Computed values

Crystal & Space group & System & Functional & Remark & Result & experimental value \\
\hline
C$_8$H$_8$Br$_2$N$_2$OSTe & P$\bar{1}$, no. 2 & - & r2SCAN+rVV10 shifted to the HSE06 gap & - & computed absorption threshold measured from the band-gap energy 0.22 eV; direct absorption edge (α = 10 μm⁻¹) 2.39 eV; optical absorption coefficient for vertical transitions at a wavelength of 589 nm 0.00 per μm; photovoltaic efficiency limit of a 0.5 μm film from direct optical transitions 13.3 % & - \\
Eu4Ir & I41/amd & - & PBEsol & - & electron-phonon coupling strength in the minority spin channel 0.16; electron–phonon transport coupling constant λ$_{tr}$ for minority-spin carriers 0.16 & - \\
CsBrF & I4/mmm, no. 139 & (101) facet, Cs termination above F, from the bulk band edges & HSE06 & - & E$_{vac}$ − E$_{CBM}$ 2.39 eV & - \\
Ta$_3$Nb$_4$Mo$_4$ & C2/m, no. 12 & - & r2SCAN & - & E$_{form}$ -0.08 eV/atom & - \\
TbMoO4F & P21/c & (100) surface & r2SCAN & - & surface energy 0.58 J/m2 & - \\
YNbO$_4$ & P2/c, no. 13 & on the lattice of InNbO4 & HSE06 & - & computed E$_g$ 5.11 eV & unstrained YNbO4 (C2/c): optical gap 4.3 eV (luminescence excitation spectrum) \\
Ca$_3$AcTi$_4$O$_{12}$ & Pm, no. 6 & - & r2SCAN+U & - & distance between the nearest titanium and oxygen atoms 1.93 Å; distance between the nearest calcium and oxygen atoms 2.38 Å; distance between the nearest actinium and oxygen atoms 2.51 Å & - \\
LiAsO$_3$ & C2/c, no. 15 & temperature: 300 & HSE06 & - & BTE-predicted c-direction phonon thermal conductivity κ$_{ph}$ at 300 K in HSE06 6.32 W m-1 K-1 & - \\
Y$_2$Bi & P4/nmm, no. 129 & - & r2SCAN+rVV10 & - & volume per atom 29.4 Å3/atom & - \\
ZrZn$_2$Al$_5$ & I4/mmm, no. 139 & - & r2SCAN & - & electron occupation of the 4d subshell per zirconium atom 3.6; centroid of the occupied Zr 4d PDOS (E$_F$ = 0) -2.42 eV; electron occupation of the 3d subshell per zinc atom 9.9; centroid of the occupied Zn 3d PDOS (E$_F$ = 0) -8.03 eV; electron occupation of the 3p subshell per aluminum atom 2.3; centroid of the occupied Al 3p PDOS (E$_F$ = 0) -4.04 eV & - \\
AgAl$_5$Se$_8$ & P$\bar{4}$2m, no. 111 & - & r2SCAN+rVV10 & - & high-frequency edge of the phonon DOS 430 cm^-1; maximum ω$_{LO}$(Γ) 430 cm^-1; average phonon frequency 201 cm^-1; first-moment Debye temperature 385 K; largest phonon band gap 67 cm^-1; zero-point vibrational energy (ZPVE) 37.3 meV per atom & - \\
PbSn3Te4 & Pm-3m & holes & HSE06 + SOC & - & peak τ-scaled power factor σS²/τ at 300 K 45 ×10¹⁰ W/(m K² s); peak τ-scaled power factor σS²/τ at 600 K 97 ×10¹⁰ W/(m K² s); peak τ-scaled power factor σS²/τ at 900 K 140 ×10¹⁰ W/(m K² s) & - \\
SrRh$_2$B$_2$ & Fddd, no. 70 & - & r2SCAN & - & electron–phonon mass-enhancement parameter λ 0.20; share of the total EPC constant due to the three lowest-frequency phonon branches 16 %; superconducting critical temperature T$_c$ 0.00 K; superconducting critical temperature T$_c$ (anisotropic calculation) 0.00 K; electronic specific heat coefficient γ including electron-phonon enhancement 2.4 mJ/(K² mol of formula units); N_↑(E$_F$) + N_↓(E$_F$) 0.17 per eV per atom & - \\
K$_2$V$_8$O$_{21}$ & C2/m, no. 12 & - & r2SCAN & - & distance between the nearest vanadium and oxygen atoms 1.58 Å; distance between the nearest potassium and oxygen atoms 2.80 Å & - \\
C$_{28}$H$_{26}$CuN$_4$O$_{10}$ & P$\bar{1}$, no. 2 & - & HSE06 & - & max. abs. magnetic moment per Cu atom (within atomic spheres) 0.75 μ_B & - \\
MgCdSeS & P3m1 & electrons & HSE06 + SOC & - & S at carrier concentration 1e+18 cm⁻³ and T = 600 K -370 uV/K; S at carrier concentration 1e+19 cm⁻³ and T = 600 K -184 uV/K; S at carrier concentration 1e+20 cm⁻³ and T = 600 K -57 uV/K & - \\
orthorhombic CaCl$_2$ & Pnnm, no. 58 & at 300 K & r2SCAN+rVV10 & - & median mean free path of heat carriers 5.9 nm; median group speed of heat-conducting phonon modes 2.2 km/s; median relaxation time τ of the heat carriers 2.9 ps & - \\
C$_{14}$H$_8$O$_3$ & C2/c, no. 15 & - & r2SCAN+rVV10 & - & mean Bader charge on carbon atoms 0.21 e; mean Bader charge on hydrogen atoms 0.08 e; mean Bader charge on oxygen atoms -1.18 e & - \\
CaReF$_6$ & R$\bar{3}$, no. 148 & -2.4% uniaxial strain along [0001], other dimensions held & PBEsol & - & lowest photon energy hν with α ≥ 10 μm⁻¹ 5.724 eV; power reflection coefficient at 589 nm 4.328 %; index of refraction at 589 nm 1.525; 589 nm extinction coefficient 0.000; index of refraction at 193 nm 1.642; 193 nm extinction coefficient 0.915 & - \\
Hf$_8$C$_2$N$_3$ & C2/m, no. 12 & (110) facet & r2SCAN & - & WF 3.12 eV & - \\
TiPdAu$_4$ & C2/m, no. 12 & - & r2SCAN & - & electric field gradient V$_{zz}$ at Ti 2.74 ×10²¹ V/m²; EFG asymmetry parameter η at the Ti site 0.21; absolute value of the nuclear quadrupole coupling constant of titanium 16.4 MHz; highest-frequency Ti NQR line 3.49 MHz; electric field gradient V$_{zz}$ at Pd 12.2 ×10²¹ V/m²; EFG asymmetry parameter η at the Pd site 0.15 & - \\
L21 Ru$_2$MnGe & - & - & r2SCAN & - & spin moment per Mn atom 3.40 μ_B & ordered moment 3.8 μB (for Mn, neutron diffraction) \\
β-(Al$_{0.75}$Ga$_{0.25}$)$_2$O$_3$/β-Al$_{1.5}$In$_{0.25}$Ga$_{0.25}$O$_3$ heterostructure grown on β-Al$_{1.5}$In$_{0.25}$Ga$_{0.25}$O$_3$(001) & - & - & a dielectric-dependent hybrid + SOC & this method failed a lab check: barrier for holes & barrier height for holes going from β-(Al0.75Ga0.25)2O3 to β-Al1.5In0.25Ga0.25O3 -0.041 eV & - \\
Li6Nb2O7 & P-1 & - & HSE06 + SOC & - & Seebeck coefficient S (undoped, DOS scattering, 900 K) -463 uV/K & - \\